Simulation summary

crystal; symmetry; system; method; result; lab value
YScZr; P3m1; -; PBEsol; bulk modulus 59 GPa; -
Cs2MnF5; P4/mmm; -; HSE06; sizes of the largest moments within atomic spheres (Mn) 3.29 μB; -
Ti3SiO(001); Cmcm, #63; top layer Ti, then O and, on the other side, top layer TiSi, then Ti; r²SCAN; "mean surface energy 2.30 J/m²; mean tensile surface stress averaged over directions 3.3 N/m"; -
L10 FeNi; -; -2.4% [001] uniaxial strain; PET-OMat-S (machine-learned potential); volume 11.2 Å³/atom; unstrained FeNi (P4/mmm): volume = 11.49 Å³/atom (diffraction)